ε-NiIn, calculated at 600 K by r2SCAN -> 50% thermal conductivity accumulation frequency 79 cm⁻¹, 90% thermal conductivity accumulation frequency 165 cm⁻¹
strontium orthosilicate (space group Fddd) by r2SCAN -> strongest IR peak position 872 cm⁻¹, intensity of the strongest infrared line 829 km/mol, total IR intensity 4082 km/mol, highest infrared-active longitudinal optical mode frequency 969 cm⁻¹
La2TiCo16 (space group R3m) by r2SCAN with spin–orbit coupling -> μ₀M_spin 1.15 T
K2CuInCl6 (space group Fm-3m) by r2SCAN+rVV10 -> calculated band-gap energy 0.1 eV
magnesium borohydride (space group F222) by r2SCAN -> a-axis hole mass m_h,a 4.9 mₑ, m*_h,b 6.6 mₑ, c-axis hole mass m_h,c 9.4 mₑ
ErThCo (space group P2_1/m) by r2SCAN (remark: 4f levels left out) -> calculated band-gap energy 0.0 eV
V5Mo4Cr (space group P4/mmm) by r2SCAN -> Bader partial charge averaged over V sites 0.60 e, Bader partial charge averaged over Mo sites -0.66 e, Bader partial charge averaged over Cr sites -0.35 e
K-phase YSiO2N (space group C2/c), (112) surface by r2SCAN -> surface IP 6.0 eV
ilmenite magnesium titanate, calculated at 300 K by r2SCAN -> median mean free path of heat-carrying phonons 48 nm, v_median of heat-carrying phonons 4.7 km s⁻¹, median relaxation time of heat-carrying phonons 8.2 ps
Na3LiSe2 (space group P-4m2) by r2SCAN -> valence-band separation E_v1 − E_v2 0.00 eV
DyH2Br (space group R-3m) by r2SCAN+rVV10 -> electron occupation of the 5d subshell per dysprosium atom 2.0, occupied Dy 5d band centre relative to the VBM -3.90 eV, electron occupation of the 1s subshell per hydrogen atom 1.2, occupied H 1s band centre relative to the VBM -4.02 eV, electron occupation of the 4p subshell per bromine atom 5.3, occupied Br 4p band centre relative to the VBM -3.59 eV
parawollastonite (CaSiO3) (space group P21/c), C on O's site, site 4e at 0.27 0.12 0.39 by HSE06 -> (−1/−2) level relative to the valence band maximum 5.20 eV, (−1/−2) level's depth below the conduction band minimum 1.51 eV
AgMg2GaTe4 (space group I-42m), holes by r2SCAN with spin–orbit coupling -> thermopower S with 1e+18 carriers/cm³ at 900 K 669 μV K⁻¹, thermopower S with 1e+19 carriers/cm³ at 900 K 471 μV K⁻¹, thermopower S with 1e+20 carriers/cm³ at 900 K 279 μV K⁻¹, thermopower S with 1e+21 carriers/cm³ at 900 K 112 μV K⁻¹
Ni5Rh6 (space group P-1) by r2SCAN+rVV10 -> shear modulus 115 GPa, Young's modulus E 298 GPa
Li4CdZnIn4Se4S6 (space group P2_1/m) by r2SCAN+rVV10 -> average volume per atom 24 Å³/atom
CuTi2O2(PO4)2 (space group P2_1/c) by r2SCAN -> effective mass of electrons along the crystallographic b axis 15 mₑ, effective electron mass in the c direction 21 mₑ
Ti2SiTe2 (space group R-3m), spin-orbit: if heavy by Ziman's formula (on r2SCAN's electron-phonon coupling, with PBEsol's spin-orbit correction) -> phonon-limited TCR at 300 K (r2SCAN, including any SOC correction) 0.377 % per K
C21H14INO2S (space group P-1) by r2SCAN+rVV10 -> first-neighbor distance r(C–H) 1.08 Å, first-neighbor distance r(C–N) 1.30 Å, nearest-neighbour C–C distance 1.35 Å, first-neighbor distance r(O–S) 1.44 Å, first-neighbor distance r(C–I) 2.11 Å
Mg2GeO4 (space group Fddd) by r2SCAN (remark: has imaginary modes; without LO-TO splitting) -> highest-frequency Γ mode without LO–TO splitting 801 cm⁻¹ [experiment: Mg2GeO4 (Fd-3m): highest zone-centre phonon 777 cm⁻¹ (powder, Raman)]
BiScF6 (space group R-3) by r2SCAN -> single-crystal elastic constant C15 -4.3 GPa
SnSSe (space group P2/m), 2D slab, 2-layer-thick film by HSEsol -> calculated direct gap E_g,dir 1.682 eV
WNi4 (space group I4/mmm) by PBEsol -> N(E) within ~0.2 eV of E_F 1.554 states/eV per atom, DOS spin polarization near E_F -48.36 %, modulus of rigidity (Hill average) 95.74 GPa, modulus of elasticity (Hill average) 253.7 GPa, elastic tensor component C11 376.6 GPa, elastic tensor component C12 157.0 GPa [experiment: WNi4 (alloy, Fm-3m): Young's modulus 253 GPa (film, nanoindentation)]
cubic ZrRu(110) on cubic La2O3(110) by r2SCAN+rVV10 with HSE06 band edges (remark: this method failed a lab check: a barrier's change between two metals on one substrate) -> E_c − E_F at the interface 0.998 eV, E_F − E_v at the interface 3.91 eV
BaCuSbSe3 (space group P2_1/m) by r2SCAN -> calculated band-gap energy 0.7 eV